[CHGNet 0.3.0 (machine-learned potential)] monoclinic VPt (P2₁/m): volume = 14.3 Å³ per atom; vs measured: VPt (P4/mmm): volume = 14.08 Å³/atom (diffraction)
[r²SCAN+U] monoclinic NbV₃O₈ (Cm), at a temperature of 600 K: frequency below which heat is carried in 100 nm grains (50%) = 84 cm-1, frequency below which heat is carried in 100 nm grains (90%) = 323 cm-1
[DFT-HSE06] monoclinic Cs₃Sm₂HoTe₆ (C2/m) (remark: 4f levels left out): calculated band gap = 1.87 eV
[DFT-r2SCAN] tetragonal AgPdPtF₆ (P4₂nm): mean Bader basin volume (Ag) = 19.3 Å³, mean Bader basin volume (Pd) = 18.8 Å³, mean Bader basin volume (Pt) = 13.4 Å³, mean Bader basin volume (F) = 13.8 Å³
[r²SCAN+rVV10] PuP2O6F2 (C2/m): nearest neighbours (P–O) = 1.51 Å, nearest neighbours (P–F) = 1.55 Å, nearest neighbours (Pu–O) = 2.22 Å
[DFT-r2SCAN] rhombohedral TiZrCN (R3m), uniaxial strain ε = -0.8% along [11̄00]: density of states within about 0.2 eV of the Fermi level = 0.293 states/eV per atom, mean Fermi velocity = 6.778 10⁵ m/s, energy relative to the unstrained cell = 1.021 meV/atom, uniaxial stress, positive in tension = -3.548 GPa
[DFT-r2SCAN] orthorhombic Sc₆BiP₄ (Cmcm): unscreened plasma energy of free electrons = 2.24 eV, least unscreened plasma energy over polarisations = 1.18 eV, lowest plasmon = 16.74 eV, sunlight absorbed by an opaque piece = 58 %, daylight through a 10 nm film = 29 %, width of hyperbolic range = 0.00 eV
[DFT-r2SCAN] monoclinic Ag₃Zn₃Al₂ (C2/m): states at the Fermi level per eV per atom of its element (Ag 4d) = 0.043, states at the Fermi level per eV per atom of its element (Zn 3d) = 0.006, states at the Fermi level per eV per atom of its element (Al 3p) = 0.25
[DFT-r2SCAN] orthorhombic TaNi₂Pt₅ (Pbam): field gradient Vzz (Ta) = -13.6 ×10²¹ V/m², field gradient's asymmetry (Ta) = 0.60, quadrupole coupling size (Ta) = 1040 MHz, highest NQR line (Ta) = 214 MHz, field gradient Vzz (Ni) = 1.49 ×10²¹ V/m², field gradient's asymmetry (Ni) = 0.75
[DFT-r2SCAN] monoclinic LiPu₂Nb₃N₆ (C2/m): sizes of spin moments (with spin-orbit coupling, Pu) = 3.75 μB
[r²SCAN + SOC] triclinic C₁₁H₈N₂OPbS (P1̄): r2SCAN gap with the coupling = 2.41 eV
[DFT-r2SCAN] ScGe2 (I41/amd): electron phonon coupling lambda = 0.53, three lowest branches share of lambda = 12 %, superconducting temperature = 1.7 K, superconducting temperature anisotropic = 1.8 K, superconducting temperature by McMillan's formula = 1.9 K, superconducting temperature by Allen and Dynes formula = 2.0 K; vs measured: ScGe2 (Cmcm): superconducting temperature = 1.3 K
[DFT-PBEsol] tetragonal calcium metatantalate (P4/mmm): mean electronic relative permittivity = 5.230, long-wavelength refractive index (mean over directions) = 2.287, birefringence (extraordinary less ordinary index) = -0.003
[DD-r²SCANH with spin-orbit coupling] tetragonal Cs₃Ca₂Cl₇ (I4/mmm): excess of the least direct gap over the band gap by DD-r2SCANH = 0.10 eV
[r²SCAN+rVV10 with HSE06 band edges] CdIn2GeAs4 (I-42m), Ge vacancy, in the growth that favours it most: formation energy with Fermi level at valence band top (charge +2) = 1.70 eV, formation energy with Fermi level at valence band top (charge +1) = 2.05 eV, formation energy with Fermi level at valence band top (charge 0) = 1.85 eV, formation energy with Fermi level at valence band top (charge -1) = 2.87 eV
[DFT-r2SCAN] monoclinic CaGe₄O₉ (C2), -0.5% (010) biaxial strain: volume = 12.1 Å³ per atom
[DFT-r2SCAN] Ba2H2BrI (P4mm): static dielectric constant = 9.6
[Meep, on r²SCAN] monoclinic Bi₃Se₂S₂ (C2/m): contrast of the mask's dense lines = 93.5 %, mask's difference in best focus between two pitches = 14.8 nm
[r²SCAN+rVV10] triclinic C₃H₈Cl₅N₂NaO₂Os (P1̄), (100)-oriented surface, outermost layer H, subsurface H, C (out of CHN), N (out of HNClO), Cl, C, HClO (out of HNClO), H, HN (out of CHN), C, NaOs and H, from the bulk band edges: surface electron affinity = 4.71 eV
[DFT-r2SCAN] trigonal Ag₆Zn₃F₁₄ (P3): electron mass (in the ab plane) = 9.4 m_e
[DFT-r2SCAN] tetragonal Na₂GeMoN₄ (I4̄), +1.6% strain along [001], no Poisson relaxation: static dielectric constant = 12.7
[DFT-r2SCAN] U2PdGa3 (P63/mmc): density = 11.76 g/cm³, energy above competing phases = 24 meV/atom, cohesive energy = 4.38 eV/atom, states at Fermi level = 0.66 per eV per atom
[DFT-r2SCAN] PbFCl-type NdSeF, (111)-oriented surface, outermost layer Nd, subsurface Se: surface energy = 0.69 J/m²
[DFT-HSE06] Zn2GaO2N (P3m1): volume = 11.7 Å³ per atom